{"formula": "V2O5", "sg": "P4/nmm", "xc": "DFT (r2SCAN)", "calculated least direct gap [eV]": 1.19, "experiment": "V2O5 (Pmmn): smallest direct gap 2.3 eV (powder, diffuse reflectance)"}
{"formula": "Al6MgP6Te", "sg": "Cmc21, #36", "xc": "DFT (r2SCAN)", "calculated least direct gap [eV]": 2.36}
{"formula": "layered hexagonal AlN", "xc": "hybrid DFT (HSE06)", "calculated least direct gap [eV]": 4.77, "experiment": "AlN (F-43m): smallest direct gap 5.93 eV (film, spectroscopic ellipsometry)"}
{"formula": "La3SbSe3", "sg": "P2221", "xc": "HSEsol", "calculated least direct gap [eV]": 0.41, "calculated band gap with spin-orbit coupling [eV]": 0.21, "density [g/cm³]": 6.76, "energy above competing phases [meV/atom]": -4}
{"formula": "BiLuI3Br3", "sg": "R3, #146", "xc": "hybrid DFT (HSE06)", "calculated least direct gap [eV]": 4.01}
{"formula": "β-Mg3As2", "sg": "P-3m1", "xc": "DFT (PBE)", "calculated least direct gap [eV]": 0.86, "experiment": "Mg3As2 (cubic, Ia-3): band gap 2.6 eV"}
{"formula": "Li3MnScO5", "sg": "C2/m", "xc": "DFT (r2SCAN)", "calculated least direct gap [eV]": 2.92}
{"formula": "cesium indium aluminum hydride (Cs2InAlH6)", "sg": "Fm-3m, #225", "xc": "hybrid DFT (HSE06)", "calculated least direct gap [eV]": 2.02}
{"formula": "strontium cadmium iodide (Sr2Cd3I10)", "sg": "C2/m, #12", "xc": "HSE06+D3", "calculated least direct gap [eV]": 2.83, "density [g/cm³]": 5.54, "energy above competing phases [meV/atom]": 25}
{"formula": "Cu2SiSe3", "sg": "Imm2, #44", "xc": "hybrid DFT (HSE06)", "calculated least direct gap [eV]": 0.66, "density [g/cm³]": 5.16, "experiment": "Cu2SiSe3 (β, monoclinic, Cc): density 5.237 g/cm³ (X-ray density)"}
{"formula": "rubidium thallium tin telluride (RbTl3SnTe4)", "sg": "P-43n, #218", "xc": "hybrid DFT (HSE06)", "calculated least direct gap [eV]": 1.34}
{"formula": "AcAgO2", "sg": "P63/mmc", "xc": "DFT (r2SCAN)", "calculated least direct gap [eV]": 3.05}
{"formula": "Be4N2S", "sg": "Fd-3m, #227", "xc": "DFT (r2SCAN)", "calculated least direct gap [eV]": 4.16}
{"formula": "Ruddlesden-Popper Ba2PbO4", "sg": "I4/mmm", "xc": "r2SCAN+rVV10", "calculated least direct gap [eV]": 2.30}
{"formula": "K5Sb2Br", "sg": "I4/mcm", "xc": "r2SCAN+rVV10", "calculated least direct gap [eV]": 0.89}
{"formula": "Li10N3Br", "sg": "P-6m2", "xc": "hybrid DFT (HSE06)", "calculated least direct gap [eV]": 2.81}
{"formula": "K2ZnSnSe4", "sg": "I-4", "xc": "DFT (r2SCAN)", "calculated least direct gap [eV]": 1.88}
{"formula": "NbBi2SbO8", "sg": "C2, #5", "xc": "hybrid DFT (HSE06)", "calculated least direct gap [eV]": 3.52}
{"formula": "tetragonal SnCsI3", "xc": "hybrid DFT (HSE06)", "calculated least direct gap [eV]": 0.72}
{"formula": "CaI3SCN", "sg": "P-1, #2", "xc": "hybrid DFT (HSE06)", "calculated least direct gap [eV]": 2.26}
{"formula": "K3P5N6F10", "sg": "R-3, #148", "xc": "hybrid DFT (HSE06)", "calculated least direct gap [eV]": 6.49}
{"formula": "KAgCdS2", "sg": "Cmme", "xc": "HSEsol", "calculated least direct gap [eV]": 2.92, "density [g/cm³]": 4.23, "energy above competing phases [meV/atom]": 32, "experiment": "KAgCdS2 (alloy, P-3m1): band gap 1.92 eV (diffuse reflectance)"}
{"formula": "barium nickel carbide (BaNiC2)", "sg": "Amm2, #38", "xc": "hybrid DFT (HSE06)", "calculated least direct gap [eV]": 0.93}
{"formula": "bismuth indium oxide (BiInO3)", "sg": "Pna21, #33", "xc": "HSE06+D3", "calculated least direct gap [eV]": 4.32, "density [g/cm³]": 9.05}
{"formula": "rubidium hafnium fluoride (RbHfF5)", "sg": "Cmcm, #63", "xc": "DFT (r2SCAN)", "calculated least direct gap [eV]": 8.18}
{"formula": "bismuth indium aluminum selenide (Bi2InAlSe5)", "sg": "P3m1, #156", "xc": "optB86b-vdW", "calculated least direct gap [eV]": 0.36}
{"formula": "Li4CuCl5", "sg": "I4/mmm", "xc": "hybrid DFT (HSE06)", "calculated least direct gap [eV]": 4.74}
{"formula": "KYBe4N4", "sg": "P4/nbm", "xc": "hybrid DFT (HSE06)", "calculated least direct gap [eV]": 3.47}
{"formula": "Hg2NI", "sg": "Fd-3m, #227", "xc": "hybrid DFT (HSE06)", "calculated least direct gap [eV]": 2.18}
{"formula": "lithium cadmium gallium sulfide (LiCd2GaS4)", "sg": "I-4, #82", "xc": "r2SCANh", "calculated least direct gap [eV]": 3.06, "density [g/cm³]": 3.99, "energy above competing phases [meV/atom]": 5}
{"formula": "Na3Tm5Ag2Te10", "sg": "P-3m1", "xc": "HSEsol", "remark": "4f levels left out", "calculated least direct gap [eV]": 2.26}
{"formula": "scheelite WCaO4", "xc": "hybrid DFT (HSE06)", "calculated least direct gap [eV]": 5.68}